Simulation summary

- MnW2Cl8 in P2/m: r2SCAN+U+rVV10 cell volume per atom 24 Å³/atom
- BeAl2S4 in Pnma: r2SCANh cell volume per atom 20 Å³/atom
- RbScO2 in R-3m: DFT (r2SCAN) cell volume per atom 15 Å³/atom [observed: RbScO2 (P63/mmc): volume 14.63 Å³/atom (diffraction)]
- W3NiB3 in Cmcm: r2SCAN+rVV10 cell volume per atom 10 Å³/atom
- AgAl3 in I4/mmm: DFT (PBE) cell volume per atom 17 Å³/atom
- Ho2RhSi3 in P63/mmc: DFT (r2SCAN) cell volume per atom 19 Å³/atom [observed: Ho2RhSi3 (P-62c): volume 18.41 Å³/atom (diffraction)]
- LaPdBi2 in P4/nmm: DFT (r2SCAN) cell volume per atom 28 Å³/atom
- Zn2NF (zinc nitride fluoride) in Pna21: r2SCAN+rVV10 cell volume per atom 13 Å³/atom
- Mg2NiH4 (dimagnesium nickel tetrahydride) in I-42m: r2SCAN+rVV10 cell volume per atom 10 Å³/atom [observed: Mg2NiH4 (C2/m): volume 9.81 Å³/atom (diffraction)]
- BiCoO3 in R3: DFT (r2SCAN) cell volume per atom 12 Å³/atom
- CdZn2Te3 in I-4m2: PET-OMat-S (machine-learned potential) cell volume per atom 32 Å³/atom
- YCdGe in I4/mmm: DFT (r2SCAN) cell volume per atom 22 Å³/atom
- CsCuS in Cmcm: r2SCAN+rVV10 cell volume per atom 31 Å³/atom
- TaW in P4/nmm, 2 + 2 superlattice: DFT (LDA) cell volume per atom 16 Å³/atom
- HgNiO2 in R-3m: r2SCAN+U cell volume per atom 13 Å³/atom
- Ba3Sc2O5Cl2 in I4/mmm: r2SCAN+rVV10 cell volume per atom 18 Å³/atom
- CsAgAu2S2 in C2/m: r2SCAN+rVV10 cell volume per atom 28 Å³/atom
- CaPtGe in I41md: DFT (PBEsol) cell volume per atom 22 Å³/atom [observed: CaPtGe (Pnma): volume 19.59 Å³/atom (diffraction)]
- B2 MgAg in Pm-3m: DFT (PBEsol) cell volume per atom 18 Å³/atom [observed: volume 18.16 Å³/atom (diffraction)]
- CeFe2P2 in I4/mmm: DFT (r2SCAN) cell volume per atom 15 Å³/atom
- ZrI3 (zirconium(III) iodide) in P63/mcm: r2SCAN+rVV10 cell volume per atom 38 Å³/atom [observed: volume 37.78 Å³/atom (diffraction)]
- MnCrGeO6 in C2/m: r2SCAN+U cell volume per atom 9 Å³/atom
- 4H-Ag in P63/mmc: DFT (PBEsol) cell volume per atom 17 Å³/atom [observed: volume 18.04 Å³/atom (diffraction)]
- β-sodium azide: DFT (r2SCAN) cell volume per atom 14 Å³/atom